Q: What does PBEsol give for orthorhombic BeHgS3Zn (Imm2) ((100)-plane biaxial strain: +1.5%, cell clamped out of plane)?
A: The calculated smallest direct gap is 1.160 eV.

Q: What does HSE06 give for orthorhombic Se5SnZn4 (Imm2) (biaxial ε_∥ = +0.5%, (001) plane)?
A: The calculated smallest direct gap is 1.731 eV.

Task: estimate the evGW0@r2SCAN result for trigonal MgS (magnesium sulfide) (P3m1).
Answer: calculated smallest direct gap 5.473 eV

Q: What does SG4 give for trigonal TlNO2 (thallium nitrite) (P3121) (biaxial ε_∥ = +2.4%, (0001) plane)?
A: The calculated smallest direct gap is 1.605 eV.

Q: What does HSE06 give for magnesite (magnesium carbonate) (R-3c) (pressure: 5 GPa)?
A: The calculated smallest direct gap is 7.576 eV.

Q: What does HSE06 give for Na4AlGaF10 (C2/m) (+1.8% shear strain between [100] and [010])?
A: The calculated smallest direct gap is 8.257 eV and the median energy of the optical transitions is 18.16 eV.

Q: What does PBEsol+D3(BJ) give for monoclinic AsFO (Cc) (biaxial ε_∥ = +2%, (100) plane)?
A: The calculated smallest direct gap is 4.239 eV.

Q: What does vdW-DF3-opt1 give for rhombohedral CaMgO6Pt2 (R3)?
A: The calculated smallest direct gap is 1.117 eV.

Experimentally, bulk ScBr3 (R-3) has an optical gap of 3.5 eV (p to d band edge, approximate, optical absorption).
Task: estimate the HSE12 result for a two-dimensional structure of rhombohedral ScBr3 (scandium bromide) (R-3) (4-layer).
Answer: calculated smallest direct gap 4.836 eV

In experiments on Zn0.8Mg0.2O (alloy, Fm-3m), the smallest direct gap is 4.73 eV (film, abstract says band gap).
Q: What does GW (G0W0 from r2SCAN) give for MgZn4O5 (I4/mmm) (-0.75% biaxial strain in the (100) plane)?
A: The calculated smallest direct gap is 4.283 eV.

Q: What does PBEsol give for monoclinic AlIn2O6Sc (C2/m)?
A: The calculated smallest direct gap is 1.608 eV.

When InS (Pnnm) is measured, the smallest direct gap is 2.58 eV (orthorhombic, single crystal, 10 K, optical absorption).
Task: estimate the GLLB-SC result for orthorhombic InS (indium monosulfide) (Pnnm) (remark: doubtful: the result may owe much to the strain of another method's geometry).
Answer: calculated smallest direct gap 2.751 eV

Q: What does PBEsol give for rhombohedral Al2S5SeZn3 (R3)?
A: The calculated smallest direct gap is 2.349 eV.

Q: What does DD-r2SCANH give for trigonal PtS4Se2Sn2 (P3m1)?
A: The calculated smallest direct gap is 2.154 eV.

Task: estimate the HSE06 result for rhombohedral CoH6Lu (R-3m) (using the LaCoH6 cell parameters).
Answer: calculated smallest direct gap 3.553 eV

Q: What does HSE06 give for trigonal CdS4Se2Zn5 (P3m1)?
A: The calculated smallest direct gap is 1.845 eV.